First-principles data

1. Na$_2$PtH$_2$ [I4/mmm, No. 139]: DFT-PBEsol magnetization M 0.00 μB per atom
2. LiMn$_5$O$_8$ [I$\bar{4}$m2, No. 119]: DFT-r2SCAN magnetization M 0.34 μB per atom
3. SrCo3O6 [Cm]: r²SCAN+U magnetization M 0.00 μB per atom
4. Li$_{15}$Cu$_8$Ge$_6$ [R$\bar{3}$m, No. 166]: BEEF-vdW magnetization M 0.00 μB per atom
5. CaHf$_2$N$_2$Se$_2$ [R$\bar{3}$m, No. 166]: DFT-PBE magnetization M 0.00 μB per atom
6. SrNiF$_6$ [R$\bar{3}$m, No. 166]: r²SCAN+U magnetization M 0.00 μB per atom
7. RbFeO$_2$ [I$\bar{4}$2d, No. 122]: DFT-r2SCAN magnetization M 0.00 μB per atom
8. BaFeO3 [R3m]: DFT-r2SCAN magnetization M 0.30 μB per atom [expt.: BaFeO3 (cubic perovskite, Pm-3m): saturation moment per atom = 0.7 μB (powder, in a saturating field, magnetisation)]
9. KOCN [P$\bar{3}$m1, No. 164]: DFT-r2SCAN magnetization M 0.00 μB per atom
10. NaSbS$_2$ [Fdd2, No. 43]: r²SCAN+rVV10 magnetization M 0.00 μB per atom
11. Ca2AlTaO6 [R-3]: DFT-r2SCAN magnetization M 0.00 μB per atom
12. MgNiO2 [P4/mmm]: r²SCAN+U+rVV10 magnetization M 0.00 μB per atom